Computed values

compound; symmetry; case; functional; remark; theoretical energy gap [eV]; observed
CuBeGaSe3; P2_1; -; r2SCAN+rVV10; -; 1.55; -
Sc3AuN; Pm-3m; -; r2SCAN meta-GGA; -; 0.00; -
Sc4Y3Te; Cmmm; -; DFT-LDA; -; 0.00; -
beta-gallium(III) selenide; Cc; -; TASK; -; 2.36; band gap 2.28 eV (optical absorption edge)
RbKH; R-3m; -; HSE06 hybrid DFT; -; 0.00; -
KNb4O5F; P4/mmm; -; HSE06 hybrid DFT; -; 0.00; -
vacancy-ordered double perovskite Rb2SeBr6; -; -1.2% uniaxial strain parallel to [111]; HSE06 hybrid DFT; -; 2.65; -
KLiO; Cmce; -; HSE06 hybrid DFT; -; 4.12; -
Li2BaSrSb2; P-3m1; -; WC; -; 0.66; -
CuInSb2S5; Cmc2_1; -; HSE06 hybrid DFT; -; 1.41; -
Sr2CaPd3Sb4; P-4m2; -; HSE06 hybrid DFT; -; 0.00; -
C12H32N2O20P4Sn6; P-1; -; HSE06 hybrid DFT; -; 4.55; -
Sn3STe2Se3; P1; -; HSE06+D3(BJ); doubtful; 0.63; -
Mg4ZnO5; R-3m; -; r2SCANh; -; 5.15; -
InGaSb2; P3m1; -; AM05; -; 0.00; Ga0.5In0.5Sb (alloy, F-43m): band gap 0.43 eV
SbAl3BAs5; R3m; -; MGGAC; -; 0.00; -